We ran DFT (r2SCAN) on Al2CO [Pna21] and found that its calculated energy gap is 3.3 eV.
We ran PW91 on LaIrSi3 [I4mm] (biaxially strained by -1% in the (001) plane) and found that its calculated energy gap is 0.0 eV. Experimentally, unstrained LaIrSi3 (I4mm) has a band gap of 0 eV (a metal, no gap).
When Nb8C7 [Fm-3m] is calculated with DFT (r2SCAN), the mass density is 7.72 g/cm³, the formation energy ΔEcp relative to the most competing phases is 45 meV/atom, the cohesive energy is 7.62 eV atom⁻¹ and the DOS at the Fermi level is 0.39 per eV per atom.
We ran DFT (r2SCAN) on CaEuBeO3 [C2/m] and found that its mass density is 5.29 g/cm³, its formation energy ΔEcp relative to the most competing phases is 113 meV/atom and its cohesive energy is 5.73 eV atom⁻¹.
When Na3Mn2ZnP3 [P3m1] is calculated with r²SCAN+rVV10, the calculated energy gap is 0.0 eV.
We ran LAK on LiO3Br [R3m] and found that its hole eff. mass (directional harmonic avg.) is 1.043 mₑ.
We ran DFT (PBE) on alpha-CsCl [Pm-3m] (remark: without LO-TO splitting) and found that its highest-frequency Γ mode without LO–TO splitting is 74 cm⁻¹. In the lab, CsCl (Pm-3m) shows a highest zone-centre phonon of 101 cm⁻¹ (film, far-infrared transmission).
When RaBaTi2S6 [P3m1] is calculated with hybrid DFT (HSE06), the calculated energy gap is 0.8 eV.
We ran hybrid DFT (HSE06) on BiSbTe3 [R3m] and found that its calculated lowest direct bandgap is 0.65 eV.
When KMn2Ta2N5 [Cmc21] is calculated with r²SCAN+rVV10, the net magnetization is 0.0 Bohr magnetons per atom.
When ZrFeCo [Imma] (double counting: fixed, kelvin: 600) is calculated with PBEsol+DMFT at 600 K with a fixed double counting, paramagnetic, the DMFT gap in the paramagnetic phase is 0.0 eV, the ratio of the DMFT effective mass to the band mass is 2.0, the DMFT Sommerfeld coefficient Cel/T per formula unit is 22.1 mJ/(mol K²), the largest long-lived local moment of the paramagnet along a single axis from dynamical mean-field theory is 1.0 μ_B and the maximum root-mean-square z component of the instantaneous local moment in DMFT is 2.05 μ_B.
We ran hybrid DFT (HSE06) on NaSrBiF6 [P3] and found that its calculated energy gap is 6.6 eV.
When RbTlO2 [R-3m] is calculated with r²SCAN+rVV10, the formation energy from the elements is -1.2 eV atom⁻¹.
When RbLiWO4 [I-4] is calculated with DFT (r2SCAN), the cell volume per atom is 19 Å³ per atom.
We ran DFT (r2SCAN) on LiAlF4 [Cmc21] and found that its high-frequency relative permittivity is 1.87, its lowest optical phonon frequency at Γ is -131 cm⁻¹ and its max. Gamma-point phonon frequency (incl. LO/TO splitting) is 821 cm⁻¹.
When CsBaBi [P63/mmc] is calculated with DFT (PBEsol), the average linear CTE at 300 K from full quasi-harmonic PBEsol calculations is 32.9 ×10⁻⁶ K⁻¹ and the PBEsol thermal expansion mode cancellation ratio −α_neg/α_pos at 300 K is 0.0 %.